DFT results

Formula; Symmetry; Case; experimental value; Method; Remark; Result
MgFe2O4; Imma; -; -; r2SCANh; -; computed band gap 2.1 eV
MgTiO3; P-1; (001) surface, 10.1 Å film; -; GGA-PBEsol; -; surface electron affinity (EA) 3.6 eV
Sn5Ir6B2; P-62m, No. 189; -; -; r²SCAN; -; (ρλ)_max (worst transport axis) 37.1 ×10⁻¹⁶ Ω m²
CdBa2S2I2; I4/mmm, No. 139; -; -; r2SCAN + spin-orbit coupling; -; "SOC-induced valence-band spin splitting 0.00 meV; linear-in-k valence-band spin-splitting parameter 0.00 eV Å; SOC-induced conduction-band spin splitting 0.00 meV; coefficient α of the linear-in-k spin splitting in the conduction band 0.00 eV Å"
Ga0.375Al0.625Sb/Ga0.1875Al0.8125Sb heterojunction, strained to Ga0.1875Al0.8125Sb (001); -; -; -; HSE06 + spin-orbit coupling; -; "barrier height for electrons going from Ga0.375Al0.625Sb to Ga0.1875Al0.8125Sb 0.0468 eV; barrier height for holes going from Ga0.375Al0.625Sb to Ga0.1875Al0.8125Sb 0.0956 eV; computed band gap Eg of Ga0.375Al0.625Sb 1.30 eV; computed band gap Eg of Ga0.1875Al0.8125Sb 1.44 eV"
Y2Co3Ni; R-3m; interstitial H; -; r²SCAN; -; "binding energy for single-H insertion 0.11 eV; ΔV_rel(H_i) 4.2 Å^3; difference in total cell magnetic moment (with minus without one interstitial H atom) -0.29 μ_B; loss of net moment upon insertion of a single hydrogen atom 0.29 μ_B"
Li2HPSe4; P1; -; -; PBEsol+D3(BJ); -; electron effective mass m* 1.22 m_0
AmFe2Ra3O9; P-3m1, No. 164; -; -; r2SCAN+U; -; "shortest Fe–O distance 1.99 Å; shortest Am–O distance 2.09 Å; shortest Ra–O distance 2.90 Å"
AlB2-type TiB2; -; (10-10) in-plane biaxial strain of +2.4%; unstrained TiB2 (P6/mmm): volume = 8.59 Å³/atom (diffraction); r2SCAN-L; -; cell volume per atom 9 A^3/atom
HfN(100) on a SiO2(110) (I-42d) substrate; -; -; -; r2SCAN+rVV10; this method failed a lab check: work of separation; ideal work of separation 1.25 J m-2
RhMn4Hf5; P4/mmm, No. 123; -; -; r²SCAN; -; ΔHf -0.2 eV atom⁻¹
Ag2PbBr4; C2/m; (110) surface, 12.7 Å film; -; HSE; -; computed band gap 3.4 eV
Ag2Mo3Te3O16; C2; electrons; -; r2SCAN + spin-orbit coupling; -; "highest power factor normalised by the relaxation time at 300 K 4.6 ×10¹⁰ W/(m K² s); highest power factor normalised by the relaxation time at 600 K 5.5 ×10¹⁰ W/(m K² s); highest power factor normalised by the relaxation time at 900 K 5.7 ×10¹⁰ W/(m K² s)"
perovskite ZrCaS3; -; Eu substituting for Ca, growth conditions most conducive to defect formation; -; r2SCAN with HSE06 band edges; Its formation energy is below zero at every Fermi level, so either the crystal takes up this defect in bulk, or a competing phase that would limit it isn't listed; defect formation energy at mid-gap -0.20 eV
Al2Fe; Fddd, No. 70; -; -; r²SCAN; -; shortest Fe–Al distance 2.52 Å
CaSr3Te4; Cmmm, No. 65; at 600 kelvin; -; r2SCAN+rVV10; -; "3rd-order/2nd-order force ratio in percent for thermal displacements with classical statistics 28; percent 4-phonon contribution to τ⁻¹ of heat-carrying phonons 20; Wigner coherence term as a percentage of total κL 7"
VBa2O4; Pnma, No. 62; -; -; r2SCAN+U; -; "distance to the convex hull 6 meV/atom; ρ_calc 5.39 g/cm^3"
LaNbP2O12S; Cc, No. 9; -; -; r2SCAN shifted to the HSE06 gap; -; "refractive index at 589 nm for light polarized along b 1.73; principal index of refraction at λ = 589 nm with vibration direction 6° from c 1.74; 589 nm index of refraction with vibration direction approximately normal to (100) 1.77"
Cu6La4CaS10; P-1, No. 2; -; -; r2SCAN + spin-orbit coupling; -; Seebeck coefficient α at 900 K without doping 334 μV/K
Ta5Cr; Cmmm; -; -; GGA-PBEsol; without LO-TO splitting; highest Γ-point phonon frequency 224 1/cm
Mo2InCaO8; I-4, No. 82; -; -; r2SCAN+U; -; "Néel point 26 K; mean-field estimate of the ordering temperature 64 K; Curie-Weiss temperature θCW -70 K; spin wave (SW) bandwidth WSW 34 meV; highest magnon speed 18 km s⁻¹"
Al2TaHf; Cmmm, No. 65; -; -; HSE; -; "mean density of states in a window of roughly ±0.2 eV centred on EF 0.452 states/eV per atom; average band velocity magnitude at EF 5.828 10⁵ m/s"
MgCrCo2B4; Pmmm; -; -; r²SCAN; -; mean density of states in a window of roughly ±0.2 eV centred on EF 0.451 states/eV per atom
MnTlO2; P-1, No. 2; -; -; r2SCAN+U; -; "rigidity modulus 12 GPa; elastic modulus 32 GPa"
C14H12N4O3S; P21, No. 4; -; -; r2SCAN+rVV10; -; electron m* (∥ b) 9.0 m_0
Sn2GeSi; R3m; -; -; LDA; without LO-TO splitting; highest Γ-point phonon frequency 337 1/cm
RbLiUBr6; P-31c; -; -; r2SCAN+U; -; electron effective mass m* 26.00 m_0
BaSc2Si3O10; P21/m; -; -; r²SCAN; -; "centre wavenumber of the strongest Raman band 358 1/cm; area fraction of the most intense Raman line in per cent 8; scattering efficiency of the strongest Raman line 16 ×10⁻⁹ per cm per sr; Raman efficiency summed over all modes 190 ×10⁻⁹ per cm per sr; mean ε∞ 3.25"
CrWB2; Amm2, No. 38; -; -; r²SCAN; -; "a-axis lattice constant 3.001 Å; b-axis length 3.055 Å; lattice parameter c 8.157 Å; ρ_calc 11.43 g/cm^3; average nearest-neighbor distance 2.027 Å"
Rh5Ta3; Cmmm, No. 65; (001) in-plane biaxial strain of +1.6%; -; BEEF-vdW; -; cell volume per atom 16 A^3/atom
ZnTa2O6; Pbcn; -; band gap = 4.36 eV; HSE; -; computed band gap 4.7 eV
InNi2Cr; Pm-3m, No. 221; -; -; MACE-MPA-0 (machine-learned potential); -; cell volume per atom 14 A^3/atom